Calculated properties

When CaCo2Sn2 (space group I4/mmm) is calculated with PET-OMat-S (machine-learned potential), the K_0 is 73 GPa.
When CoFeS2 (space group Aem2) is calculated with r2SCAN+rVV10, the per-atom electron population of the occupied Co(3d) states is 7.6, the band center ε_3d − E_VBM of occupied Co states is -2.23 eV, the per-atom electron population of the occupied Fe(3d) states is 6.5, the band center ε_3d − E_VBM of occupied Fe states is -3.30 eV, the per-atom electron population of the occupied S(3p) states is 4.7 and the band center ε_3p − E_VBM of occupied S states is -4.03 eV.
In experiments on SiO2 (P42/mnm), the highest zone-centre phonon is 966.2 cm⁻¹ (Raman). When SiO2 (space group P21/c) is calculated with GGA-PBEsol (remark: without LO-TO splitting), the highest phonon wavenumber at q = 0 (without LO–TO splitting) is 1235 cm-1.
When C₁₂H₁₄I₆N₂ (space group P1̄) is calculated with r2SCAN+rVV10, the Bader volume averaged over C sites is 10.0 Å3, the Bader volume averaged over H sites is 6.0 Å3, the Bader volume averaged over N sites is 11.4 Å3 and the Bader volume averaged over I sites is 47.7 Å3.
When MnCr₂Se₄ (space group Fd3̄m) is calculated with r²SCAN, the asymmetry parameter of the electric field gradient at Se is 0.00.
We ran GFN1-xTB (tight binding) on SnSi2Ge3 (space group Cm) (+2% biaxial strain in the (001) plane, other dimensions held) and found that its energy relative to the unstrained structure is 9.848 meV per atom and its average in-plane normal stress (+ tensile, − compressive) is 3.057 GPa.
When electrons in BaSrZrSnO6 (space group F-43m) is calculated with r2SCAN + SOC, the Seebeck coefficient at 300 K and a carrier concentration of 1e+18 cm⁻³ is -504 μV/K, the Seebeck coefficient at 300 K and a carrier concentration of 1e+19 cm⁻³ is -309 μV/K, the Seebeck coefficient at 300 K and a carrier concentration of 1e+20 cm⁻³ is -147 μV/K and the Seebeck coefficient at 300 K and a carrier concentration of 1e+21 cm⁻³ is -74 μV/K.
We ran vdW-DF-cx on an In₂Ga₂S₃Se₃(100) slab (space group C2) (19.0 Å thick film) and found that its CBM depth below vacuum is 5.50 eV.